r²SCAN run on monoclinic Sc5Ga5Al2 (C2/m) finished: compression modulus = 84 GPa
r²SCAN run on tetragonal Co3Ni4 (I4/mmm), external pressure of 4 GPa finished: magnetic moment per atom = 1.2 μB/atom
PET-OMat-S (machine-learned potential) run on orthorhombic Sr2AuZn3 (Fmmm), Ga at the Zn position (site 2 of 2), on 1 of 18 sublattice sites finished: substitutional energy = -0.3 eV
r2SCAN+rVV10 shifted to the HSE06 gap run on monoclinic C2H3CuN4 (P21/c) finished: long-wavelength refractive index = 1.87, ion-clamped dielectric constant = 3.48, index of refraction at 589 nm = 1.91, birefringence in the long-wavelength limit = 0.272, birefringence at 589 nm = 0.293, Abbe no. = 26
r2SCAN+rVV10 run on P63/mmc YCuO2(11-22)/I-4 ZnIn2Te4(100) junction finished: work of separation = 0.819 J m⁻², minimum distance across the interface d_min = 2.03 Å, interface dipole potential step ΔV = -0.491 eV
r²SCAN run on monoclinic La4Ir2S (C2/m) finished: CIELAB lightness = 62, a* = 2, b* value = -9, C*_ab = 9
r²SCAN run on Mg3Zr12Zn (P4/mmm) finished: electric field gradient V_zz at Zn = -0.48 ×10²¹ V/m², EFG asymmetry parameter η at the Zn site = 0.00, magnitude of C_Q(Zn) = 1.41 MHz, highest ν_NQR(Zn) = 0.423 MHz
SevenNet-0 (machine-learned potential) run on tetragonal BaSr2InO (P4/mmm) finished: E_f = -1.4 eV atom⁻¹
r2SCAN+rVV10 with HSE06 band edges run on P43212 ZnP2(001) on P4/n SrBr2(001) finished: VBM of the film relative to the substrate = 2.16 eV, CBM of the film relative to the substrate = -1.22 eV
r²SCAN run on Ru2MoGe (P4/mmm) finished: reflectance dip wavelength = 430 nm, dip reflectance = 55 %
r²SCAN run on trigonal Zr4Bi2AsP (P-3m1) finished: interband ε_2 at 3 eV = 18, interband ε_2 at 5 eV = 8.8
r²SCAN run on orthorhombic cesium praseodymium sulfate (Pnna) finished: elastic tensor component C11 = 53.4 GPa, elastic tensor component C12 = 21.0 GPa, elastic tensor component C13 = 26.3 GPa, elastic tensor component C22 = 32.4 GPa, elastic tensor component C23 = 20.9 GPa, elastic tensor component C33 = 74.7 GPa
r2SCAN+rVV10 run on hexagonal Sr3SbN (P63/mmc) finished: energy above hull (E_hull) = 28 meV atom⁻¹, energy of cohesion = 3.83 eV atom⁻¹, calculated density = 4.70 g/cm3, formation energy with SOC = -1.141 eV atom⁻¹
HSE06+D3 run on L12 FeNi3 (Pm-3m) finished: lattice constant a = 3.510 Å; vs measured: a = 3.552 Å (ordered Cu3Au type)
PBEsol+DMFT run on Co2Al3RuCu2 (I4mm) finished: maximum PM-phase persistent d-shell moment = 0.428 Bohr magnetons, maximum instantaneous local moment of a d shell = 1.536 Bohr magnetons, ratio of the quasiparticle effective mass to the band mass = 1.595
r2SCAN+rVV10 with HSE06 band edges run on Fm-3m Ir(110) on P-43m Cu3VSe4(100), fit 3 (remark: this method failed a lab check: a barrier's change between two metals on one substrate) finished: Φ_Bn = 0.731 eV, Φ_Bp = 0.966 eV
r²SCAN run on (110)-oriented antiperovskite Ca3SnO surface, a half layer of Ca termination above CaSnO (remark: The ionisation energy lies outside the usual range, so it may be wrong) finished: tensile surface stress τ averaged over in-plane directions = 0.2 N/m
HSE run on tetragonal calcium tungsten oxide finished: elastic stiffness constant C33 = 123 GPa, elastic stiffness constant C44 = 30.6 GPa, elastic stiffness constant C66 = 38.6 GPa; vs measured: C33 128 GPa (single crystal, 293 K), C44 34 GPa (single crystal, 293 K), C66 45.1 GPa (at 300 K)
r2SCAN+rVV10 run on Pm-3m Ni3Si(100)/Fm-3m MgO(100) junction, lattice match 2 finished: minimum distance across the interface d_min = 2.22 Å, interface dipole potential step ΔV = 2.34 eV
r2SCAN+rVV10 with HSE06 band edges run on Pmc21 AlGaN2(010) [wurtzite (10-10)] on P63mc ZnO(10-10) finished: VBM of the film relative to the substrate = 0.304 eV, CBM of the film relative to the substrate = 2.17 eV
r²SCAN run on monoclinic ZnMo2O7 (P21) finished: elastic tensor component C11 = 40.2 GPa, elastic tensor component C12 = 4.5 GPa, elastic tensor component C13 = -0.6 GPa, elastic tensor component C22 = 20.4 GPa, elastic tensor component C23 = 7.7 GPa, elastic tensor component C33 = 71.8 GPa
r²SCAN run on tetragonal Sc3Pd2Ga (P4/mmm) finished: scandium 3d occupation number per atom = 1.8, Sc 3d-band center vs. E_F (occupied states) = -2.25 eV, palladium 4d occupation number per atom = 9.3, Pd 4d-band center vs. E_F (occupied states) = -3.67 eV, gallium 4s occupation number per atom = 1.3, Ga 4s-band center vs. E_F (occupied states) = -6.55 eV
r²SCAN run on orthorhombic TaNbAu4 (Cmmm) finished: reflectance dip wavelength = 520 nm, dip reflectance = 45 %
r²SCAN run on orthorhombic MgZn3S3Te (Pmn21) finished: lowest optical phonon frequency at Γ (imaginary shown as negative) = 55.97 cm^-1
r2SCAN+U run on Co2O3 (R-3) finished: electron DOS mass m_de = 3.5 m₀, N_C (300 K) = 1.6e+20 cm⁻³, energy separation to the next conduction band = 0.00 eV, m_h* = 5.5 m₀, DOS effective mass m*_DOS (holes) = 20 m₀, N_v at room temperature = 2.2e+21 cm⁻³
r²SCAN run on tetragonal LaSc2Au3 (P4/mmm) finished: magnetization = 0.012 T, spin polarisation P(E_F) = 5 %
r²SCAN run on cubic V6FePt (Pm-3) finished: vanadium 3d occupation number per atom = 4.0, V 3d-band center vs. E_F (occupied states) = -1.77 eV, iron 3d occupation number per atom = 6.7, Fe 3d-band center vs. E_F (occupied states) = -2.50 eV, platinum 5d occupation number per atom = 8.7, Pt 5d-band center vs. E_F (occupied states) = -5.09 eV
r²SCAN run on Ca2GaSnN (P21/m) finished: elastic tensor component C11 = 116 GPa, elastic tensor component C12 = 33.7 GPa, elastic tensor component C13 = 29.2 GPa, elastic tensor component C22 = 124 GPa, elastic tensor component C23 = 23.0 GPa, elastic tensor component C33 = 79.4 GPa
AMSET without the carriers' screening of phonons (r2SCAN's bands fitted to HSE06's, with spin-orbit coupling) run on half-Heusler ZrCoSb finished: AMSET-calculated hole mobility μ_h at 600 K = 19 cm² V⁻¹ s⁻¹, AMSET power factor S²σ at optimal hole doping at 600 K = 88.4 μW/(cm K²), AMSET-predicted Seebeck coefficient α at n_h = 10¹⁹ cm⁻³ and T = 600 K = 575 uV/K, ZT_max (p-type, T = 600 K, κ_ph assumed) = 1.98, hole mobility μ_h at 600 K along the second-highest-mobility axis (AMSET) = 19 cm² V⁻¹ s⁻¹, 1/τ_POP (holes, pure crystal, 600 K) = 77.3 per ps
r2SCAN+U run on tetragonal CaMg14FeO16 (P4/mmm) finished: cell volume per atom = 10 Å³/atom
SevenNet-l3i5 (machine-learned potential) run on (010)-oriented monoclinic NiV2S4 surface (C2/m), 7.9 Å thick film finished: E_surf = 0.6 J m⁻²
r2SCAN-L run on In3AlN2P2 (Pmm2) finished: DOS near E_F (about ±0.2 eV) = 0.078 states/eV per atom